First-principles data

| Compound | Symmetry | Case | Functional | Standard entropy at 298.15 K [J/(mol K)] | lab value |
|---|---|---|---|---|---|
| NaScS2 | R-3m | - | PBEsol | 109.80 | - |
| lead magnesium selenide (PbMgSe₂) | R-3m, rhombohedral | - | PBEsol | 167.96 | - |
| tantalum hafnium carbide (Ta₃HfC₄) | P4/mmm, tetragonal | - | PET-OMAD-S (machine-learned potential) | 173.44 | - |
| LaYO3 | P-6m2 | - | PBEsol | 121.60 | - |
| 2H-germanium (Ge) | - | at a pressure of 3 GPa | PBEsol | 31.86 | Ge (cubic, Fd-3m) at ambient pressure: standard entropy = 31.09 J/(mol K) (298.15 K) |
| hexagonal vanadium diboride (VB2) | - | - | PBEsol | 30.66 | standard entropy = 30.12 J/(mol K) (298.15 K) |
| Na3As | P63/mmc | - | PBEsol | 158.44 | standard entropy = 130 J/(mol K) (single crystal, 298.15 K) |
| nickel trialuminide (NiAl₃) | P-6m2, hexagonal | - | PET-OMAD-S (machine-learned potential) | 103.00 | NiAl3 (orthorhombic, Pnma): standard entropy = 110.7 J/(mol K) (298 K) |
| AlB2-type scandium diboride (ScB2) | - | at a pressure of 20 GPa | PBEsol | 28.722 | - |
| calcium magnesium antimonide (CaMg₂Sb₂) | P-3m1, trigonal | - | PBEsol | 179.40 | - |
| wurtzite indium nitride (InN) | - | - | PBEsol | 45.96 | standard entropy = 43.5 J/(mol K) (hexagonal, 298 K) |
| hexagonal close-packed ruthenium (Ru) | - | at a pressure of 4.5 GPa | LDA | 26.65 | Ru (P63/mmc) at ambient pressure: standard entropy = 28.5 J/(mol K) (298.15 K, evaluated compilation) |
| ZrTaCN | P4/mmm | - | PBEsol | 78.84 | - |
| potassium lutetium sulfide (KLuS₂) | R-3m, rhombohedral | - | PBEsol | 132.36 | - |
| B₂AlAs₃ | I-4m2, tetragonal | - | PBEsol | 122.28 | - |
| hexagonal cadmium telluride (CdTe) | - | - | PBEsol | 95.44 | CdTe (F-43m): standard entropy = 95 J/(mol K) (298 K, accepted literature value) |
| wurtzite BP | P63mc | at 8 GPa | PET-OMAD-S (machine-learned potential) | 20.90 | BP (F-43m) at ambient pressure: standard entropy = 27 J/(mol K) |
| AlB2-type hafnium diboride (HfB2) | - | - | PBEsol | 41.70 | standard entropy = 10.2 cal/(mol K) (298 K) |
| delafossite copper aluminum oxide (CuAlO2) | R-3m, rhombohedral | at a pressure of 6 GPa | PBEsol | 62.60 | CuAlO2 (R-3m) at ambient pressure: standard entropy = 67 J/(mol K) (298 K) |